RbYCuCl5 (C2/c)
functional: r²SCAN+rVV10
calculated Eg (direct): 2.44 eV

BaCu2O4 (I41/a, #88)
functional: GW (G₀W₀@r²SCAN)
calculated Eg (direct): 1.90 eV
quasiparticle renormalization factor Z at the VBM: 0.64
Z factor at the conduction band edge: 0.65
calculated Eg (with SOC): 1.87 eV
calculated direct gap Eg,dir with spin-orbit coupling included: 1.90 eV

RbK2YV2O8 (P-3m1, #164)
functional: r2SCAN
calculated Eg (direct): 3.92 eV

spinel Fe2GeO4
functional: r²SCAN+U
calculated Eg (direct): 1.65 eV
calculated Eg (with SOC): 1.65 eV
experiment: optical gap = 2.3 eV (spinel, single crystal, approximate, optical absorption edge)

rock-salt RbI (Fm-3m), on the r2SCAN+rVV10 structure
functional: HSE06 with spin-orbit coupling
calculated Eg (direct): 4.59 eV
experiment: band gap = 6.1 eV (rocksalt)

ZrNiSn half-Heusler
functional: HSE06
calculated Eg (direct): 1.23 eV
calculated Eg (with SOC): 0.58 eV
calculated direct gap Eg,dir with spin-orbit coupling included: 1.08 eV
experiment: smallest direct gap = 1.0 eV (half-Heusler, single crystal, optical reflectivity with Kramers-Kronig analysis), band gap = 0.46 eV (activation of high-temperature resistivity)

CsCeTe2 (P63/mmc, #194)
functional: HSE06
calculated Eg (direct): 2.28 eV

Li2PbMgCl6 (R3, #146)
functional: HSE06
calculated Eg (direct): 5.20 eV
calculated Eg (with SOC): 4.54 eV
calculated direct gap Eg,dir with spin-orbit coupling included: 4.56 eV

Li2SrCaBi2 (P-3m1, #164)
functional: HSE06
calculated Eg (direct): 1.21 eV
calculated Eg (with SOC): 0.22 eV
calculated direct gap Eg,dir with spin-orbit coupling included: 0.69 eV

B3 MgTe
functional: HSE06+D3
calculated Eg (direct): 3.52 eV
calculated Eg (with SOC): 3.20 eV
density: 3.93 g/cm^3
energy relative to competing phases: 68 meV per atom
experiment: band gap = 3.6 eV; MgTe (wurtzite, P63mc): density = 3.85 g/cm³

C6H4F2O (P212121, #19)
functional: HSE06
calculated Eg (direct): 5.43 eV
calculated Eg (with SOC): 5.34 eV

SmBiW2O9 (Pnma)
functional: B3LYP
remark: 4f levels left out
calculated Eg (direct): 4.74 eV

Ba2TaO5 (Pnma)
functional: HSE06
calculated Eg (direct): 2.25 eV
calculated Eg (with SOC): 2.25 eV

BaCdPF (P4/nmm, #129)
functional: HSE06
calculated Eg (direct): 1.86 eV
calculated Eg (with SOC): 1.83 eV

CoGe (Pnma)
functional: r2SCAN
calculated Eg (direct): 0.21 eV

Cr2Si9C9P4 (P3m1)
functional: HSE06
calculated Eg (direct): 1.28 eV
density: 3.61 g/cm^3